Calculated properties

Q: What does r²SCAN+rVV10 give for lithium tetraiodozincate (No. 62)?
A: The magnetization M is 0.00 μ_B/atom.

Q: What does PBEsol+DMFT at 600 K with a fixed double counting give for CoNi (No. 129) (double counting: fixed, kelvin: 600)?
A: The magnetic-ion share of the DMFT DOS at the gap edge where that share is smaller (0 if gapless or if a wide band sets the gap) is 0.0 %.

Task: estimate the r²SCAN, with a core hole result for TiH$_{2}$Se$_{4}$ (No. 4) (element: Se).
Answer: site-averaged selenium 3d5/2 XPS binding energy calculated with a core hole 54.27 eV and maximum Se 3d5/2 BE difference between sites 1.80 eV

Task: estimate the r2SCAN meta-GGA result for α-ditantalum carbide (No. 164).
Answer: volume per atom 13.8 Å^3/atom
Experiment gives it a volume of 13.77 Å³/atom (293 K, diffraction).

Task: estimate the HSE06 hybrid DFT result for Lu$_{2}$O$_{2}$IBr (No. 25).
Answer: theoretical direct band gap 4.38 eV

Q: What does r²SCAN+rVV10 with independent particles and HSE06's gap, where absorption reaches 1 per μm give for Sc$_{2}$MoO$_{6}$ (No. 162)?
A: The photon energy at which the absorption coefficient reaches 1 μm⁻¹ is 3.03 eV.

Task: estimate the r²SCAN+rVV10 result for Ag$_{3}$CuF$_{6}$ (No. 14).
Answer: formation enthalpy -1.43 eV/atom

Task: estimate the PBE+D3(BJ) result for 2H-SnS2 (P-3m1).
Answer: volume per atom 22.5 Å^3/atom